Table 6. Ionization potential of some elements
Element	IE (eV)
manganese (Mn)	7.43
iron (Fe)	7.90
cobalt (Co)	7.88
nickel (Ni)	7.64